DFT results

When SnPbMg2Se2Te2 (P3m1) is calculated with WC, the volume is 31.2 Å³ per atom.
When Y3PdO (Pnma) is calculated with r²SCAN, the volume is 20.7 Å³ per atom.
When TaAuCuZn (F-43m) is calculated with rMS-RPBEl, the volume is 15.2 Å³ per atom.
We ran r²SCAN+rVV10 on Fr$_2$CuI$_4$ (P2$_1$/m) and found that its volume is 43.9 Å³ per atom.
We ran r²SCAN on ZrAg$_5$ (P4/mmm) and found that its volume is 18.1 Å³ per atom.
When ZnAlPS (R3m) is calculated with r²SCAN, the volume is 20.1 Å³ per atom.
We ran PBEsol on Ta$_4$TiV$_3$Fe$_4$ (P2/m) and found that its volume is 13.6 Å³ per atom.
When La2O3-type uranium sesquinitride is calculated with r²SCAN, the volume is 13.7 Å³ per atom. Experiment gives it a volume of 13.82 Å³/atom (diffraction).
We ran r²SCAN on AgTlSe (Pnma) ((010) biaxial strain, ε = -0.8%) and found that its volume is 24.6 Å³ per atom. Experiment gives unstrained AgTlSe (Pnma) a volume of 25.11 Å³/atom (diffraction).
When NaCl-type zirconium monosulfide is calculated with r²SCAN, the volume is 17.8 Å³ per atom. Experimentally, ZrS (P4/nmm) has a volume of 19.88 Å³/atom (diffraction).
When HP-bismuth oxide (P31c) is calculated with r²SCAN, the volume is 16.0 Å³ per atom. In experiments on Bi2O3 (P-421c), the volume is 16.88 Å³/atom (diffraction).
We ran r²SCAN on HfTa$_2$MoO$_6$ (R3) and found that its volume is 11.7 Å³ per atom.
When Cr$_2$Mn (Cmcm) ((010) biaxial strain, ε = -0.8%) is calculated with PBEsol, the volume is 10.8 Å³ per atom.
When BaAsP$_2$ (P$\bar{1}$) is calculated with B3PW91, the volume is 26.0 Å³ per atom.
We ran r²SCAN+rVV10 on C₇H₃AgN₂O₆ (P2₁/c, No. 14) and found that its volume is 10.3 Å³ per atom.
We ran PBEsol on Ta$_4$W (I4/m) and found that its volume is 17.2 Å³ per atom.
When ZrTiMn$_4$ (R3m) is calculated with r²SCAN, the volume is 15.4 Å³ per atom.
We ran r²SCAN on MnNiP$_6$ (C2/m) and found that its volume is 14.9 Å³ per atom.
When Sc$_2$TaCo$_9$ (R$\bar{3}$m) is calculated with r²SCAN, the volume is 12.9 Å³ per atom.
We ran r²SCAN+rVV10 on LiBiBr$_4$ (P2/c) and found that its volume is 29.4 Å³ per atom.
When Ag2Zn2Fe(PO4)3 (Cc) is calculated with PBEsol, the volume is 11.0 Å³ per atom.
When LaFe$_3$Ga$_2$ (P6/mmm) is calculated with r²SCAN, the volume is 16.5 Å³ per atom.
When SrCu$_9$Sn$_4$ (I4/mcm) is calculated with r²SCAN, the volume is 16.4 Å³ per atom.
When C$_{15}$H$_{16}$N$_2$O$_4$ (P$\bar{1}$) is calculated with r²SCAN+rVV10, the volume is 8.6 Å³ per atom.